Computed values

crystal	space group	method	resistivity at 300 K [μΩ cm]	measured
lutetium monosilicide (LuSi)	No. 63	DFT-PBEsol	18.6	resistivity = 77 μΩ cm (298 K)
Ir<sub>4</sub>ZnAl<sub>3</sub>	No. 229	DFT (r2SCAN)	2.3	-
AlB2-type tantalum diboride	-	DFT (r2SCAN)	11.7	resistivity = 14 μΩ cm (295 K, handbook value)